{"formula": "lanthanum cobalt silicide LaCo₆Si₆", "sg": "C2/m", "xc": "r²SCAN", "maximum local magnetic moment [Bohr magnetons]": 0.81, "μ0M [T]": 0.00, "abs((N_↑ − N_↓)/(N_↑ + N_↓)) at EF [%]": 0.00, "FM stabilisation energy against the most favourable competing order [meV per magnetic atom]": -14}
{"formula": "Cu₄SiO₆", "sg": "I-42d", "xc": "r2SCAN+U", "maximum local magnetic moment [Bohr magnetons]": 0.66, "μ0M [T]": 0.00, "FM stabilisation energy against the most favourable competing order [meV per magnetic atom]": -17}
{"formula": "NiGe2O5", "sg": "P-1", "xc": "r2SCAN+U", "maximum local magnetic moment [Bohr magnetons]": 1.69, "μ0M [T]": 0.00, "FM stabilisation energy against the most favourable competing order [meV per magnetic atom]": -21}
{"formula": "iron carbide Fe₈C", "sg": "I4/mmm", "xc": "r²SCAN", "maximum local magnetic moment [Bohr magnetons]": 3.02, "μ0M [T]": 2.34, "abs((N_↑ − N_↓)/(N_↑ + N_↓)) at EF [%]": 16, "FM stabilisation energy against the most favourable competing order [meV per magnetic atom]": 239}
{"formula": "MnTlCs₂Br₃Cl₃", "sg": "I4/mmm", "xc": "HSE06", "maximum local magnetic moment [Bohr magnetons]": 4.39, "μ0M [T]": 0.00, "FM stabilisation energy against the most favourable competing order [meV per magnetic atom]": -19}
{"formula": "Fe₃Ba₃SbSi₂O₁₄", "sg": "P321", "expt.": "ordered moment 4.26 μB (for Fe, 1.8 K, neutron powder diffraction)", "xc": "r²SCAN", "remark": "the magnetic order is undecided", "maximum local magnetic moment [Bohr magnetons]": 3.72, "μ0M [T]": 0.17, "FM stabilisation energy against the most favourable competing order [meV per magnetic atom]": -22}
{"formula": "barium bismuth copper fluoride BaBiCuF₇", "sg": "Pna2₁", "xc": "r²SCAN", "remark": "the magnetic order is undecided", "maximum local magnetic moment [Bohr magnetons]": 0.76, "μ0M [T]": 0.00, "FM stabilisation energy against the most favourable competing order [meV per magnetic atom]": 0.0}
{"formula": "Sr4Sn11MoO16", "sg": "P1", "xc": "r²SCAN", "maximum local magnetic moment [Bohr magnetons]": 0.77, "μ0M [T]": 0.00, "FM stabilisation energy against the most favourable competing order [meV per magnetic atom]": -1}